DFT results

r²SCAN+rVV10 gives RbCaInCl₄ (#107) an average volume per atom of 31.9 Å³/atom.

CAM-B3LYP+SOC gives Al₃GaSb₂Bi₂ (#42) (-1% [010] uniaxial strain) an average volume per atom of 30.2 Å³/atom.

r2SCAN meta-GGA predicts that Al4N3P (P3m1) has an average volume per atom of 12.5 Å³/atom.

r2SCAN meta-GGA predicts that YZr₂Si₂ (#127) has an average volume per atom of 20.0 Å³/atom.

r2SCAN meta-GGA gives Ti₂CO (#160) an average volume per atom of 10.0 Å³/atom.

r2SCAN meta-GGA gives BaCo2B2 (I4/mmm) an average volume per atom of 14.9 Å³/atom.

optPBE-vdW gives Ca₂AgBiTe₄ (#10) an average volume per atom of 32.2 Å³/atom.

rSCAN gives CsLiHgTe₂ (#119) an average volume per atom of 34.5 Å³/atom.

r²SCAN+rVV10 predicts that Y₆Pt₂Te₃Se (#12) has an average volume per atom of 26.9 Å³/atom.

PET-OMat-S+D3(BJ) (machine-learned potential) gives Sr2Ca2AsBiO (I4mm) (-3% biaxial strain in the (110) plane) an average volume per atom of 24.9 Å³/atom.

MS2 gives SnSi₃ (#156) (-1% [0001] uniaxial strain) an average volume per atom of 23.2 Å³/atom.

r2SCAN meta-GGA gives BaMgPt₂Si₂ (#164) an average volume per atom of 20.5 Å³/atom.

r2SCAN meta-GGA gives Sm₃Au₃Bi₄ (#220) an average volume per atom of 26.5 Å³/atom.

r2SCAN meta-GGA predicts that Zr₃W₃Ge₂Si (#189) has an average volume per atom of 17.1 Å³/atom.

As measured, Cs2Cd3Te4 (Ibam) has a volume of 37.08 Å³/atom (diffraction). HSE06+D3 gives Cs₂Cd₃Te₄ (#72) an average volume per atom of 36.2 Å³/atom.

HSE06 hybrid DFT predicts that Ga₄AlP₂BiSb₂ (#8) has an average volume per atom of 25.7 Å³/atom.

r²SCAN+rVV10 gives C₁₇H₁₄BrFO₂S (#2) an average volume per atom of 10.0 Å³/atom.

r²SCAN+U predicts that KInUCl₆ (#163) has an average volume per atom of 34.9 Å³/atom.

r²SCAN+rVV10 gives AcOAt (P4/nmm) an average volume per atom of 29.6 Å³/atom.

r²SCAN+rVV10 gives In₁₀IrS₁₀ (#55) an average volume per atom of 24.4 Å³/atom.

Measurements on Ta2C (P-3m1) find a volume of 13.77 Å³/atom (293 K, diffraction). PET-MAD-S 1.6 (machine-learned potential) predicts that Ta₂C (#227) has an average volume per atom of 13.9 Å³/atom.

r2SCAN meta-GGA gives Nb₆TaZn (#139) an average volume per atom of 17.7 Å³/atom.

HSE06+D3 predicts that Kr (Fm-3m) (at 8 GPa) has an average volume per atom of 29.0 Å³/atom.

r²SCANh predicts that K6Cu3MnTa2Se4S8 (Fddd) has an average volume per atom of 26.9 Å³/atom.